Computed values

| formula | symmetry | case | functional | result | measured |
|---|---|---|---|---|---|
| Al2InN3 | P3m1, trigonal | (0001) plane strained biaxially by -1.5% | DFT-PBEsol | unit-cell edge length a 3.179 Å; c lattice constant 8.067 Å; mass per unit volume 4.958 g/cm3; avg. NN distance rNN 1.915 Å; d_min(N–first shell) 1.856 Å; longest N bond length in the first coordination shell 2.160 Å | - |
| CHfN2Ti2 | Immm, orthorhombic | under 8 GPa pressure | DFT-PBE | unit-cell edge length a 3.066 Å; lattice parameter b 4.388 Å; c lattice constant 9.176 Å; mass per unit volume 8.452 g/cm3; avg. NN distance rNN 2.158 Å; d_min(Ti–first shell) 2.145 Å | - |
| Se2Sn | I-42d, tetragonal | As-for-Se substitution, 1/20 substitution | DFT-PBE | unit-cell edge length a 6.202 Å; c lattice constant 10.61 Å; average of the 2 shortest interatomic distances from the doping site 2.664 Å; volume change per atom -1.736 % | - |
| PtS | P42/mmc | - | DFT-PBEsol | unit-cell edge length a 3.469 Å; c lattice constant 6.068 Å; mass per unit volume 10.33 g/cm3; avg. NN distance rNN 2.304 Å; d_min(Pt–first shell) 2.304 Å; longest Pt bond length in the first coordination shell 2.304 Å | a = 3.465, c = 6.104 Å (cooperite), density 10.04 g/cm³ (300 K) |
| AlNTi2 MAX phase | - | (0001) plane strained biaxially by +1% | DFT-PBEsol | unit-cell edge length a 2.994 Å; c lattice constant 13.44 Å; mass per unit volume 4.351 g/cm3; avg. NN distance rNN 2.257 Å; d_min(Ti–first shell) 2.071 Å; longest Ti bond length in the first coordination shell 2.071 Å | unstrained AlNTi2 (H phase, P63/mmc): density 4.29 g/cm³ (from X-ray lattice parameters); unstrained AlNTi2 (P63/mmc): a = 2.989, c = 13.614 Å (powder) |
| NaCl-type BaS | - | - | DFT-PBEsol | unit-cell edge length a 6.341 Å; mass per unit volume 4.412 g/cm3; avg. NN distance rNN 3.171 Å; d_min(S–first shell) 3.171 Å; longest S bond length in the first coordination shell 3.171 Å | a = 6.37 Å (rocksalt, 298 K), density 4.25 g/cm³ (given as specific gravity) |
| tetragonal CsAuI3 perovskite | I4/mmm | - | DFT-PBEsol | unit-cell edge length a 8.146 Å; c lattice constant 11.92 Å; mass per unit volume 5.966 g/cm3; avg. NN distance rNN 2.941 Å | a = 8.285, c = 12.085 Å (tetragonal distorted perovskite, single crystal, 298 K, single-crystal X-ray diffraction) |
| Al5TaTi2 | P4/mmm, tetragonal | - | DFT-PBEsol | unit-cell edge length a 3.908 Å; c lattice constant 8.254 Å; mass per unit volume 5.423 g/cm3; avg. NN distance rNN 2.763 Å | - |
| Si4TaTi | F222, orthorhombic | Ge-for-Si substitution (14-fold site), 1/24 substitution | DFT (r2SCAN) | unit-cell edge length a 4.800 Å; lattice parameter b 8.312 Å; c lattice constant 8.583 Å; average of the 14 shortest interatomic distances from the doping site 2.854 Å; volume change per atom 0.498 % | - |
| CdMg2O4Zn | C2/m, monoclinic | - | DFT-PBEsol | unit-cell edge length a 10.24 Å; lattice parameter b 3.076 Å; c lattice constant 5.367 Å; mass per unit volume 5.789 g/cm3; avg. NN distance rNN 2.117 Å; angle between the a and c axes of the conventional cell 99.88 deg | - |
| Ge3Si2Sn | Pmn2_1, orthorhombic | - | DFT (r2SCAN) | unit-cell edge length a 4.059 Å; lattice parameter b 12.15 Å; c lattice constant 5.745 Å; mass per unit volume 4.606 g/cm3; avg. NN distance rNN 2.422 Å; mean interatomic distance between tin and its 4 nearest neighbouring atoms 2.603 Å | - |
| gamma AlTi | - | - | DFT-PBEsol | unit-cell edge length a 2.795 Å; c lattice constant 4.038 Å; mass per unit volume 3.941 g/cm3; avg. NN distance rNN 2.795 Å; d_min(Al–first shell) 2.795 Å; longest Al bond length in the first coordination shell 2.825 Å | AlTi (tetragonal P4/mmm): a = 2.826, c = 4.074 Å (phase in multiphase Dy-doped Ti-Al alloy, XRD Rietveld refinement); AlTi (γ, P4/mmm): density 3.7 g/cm³ |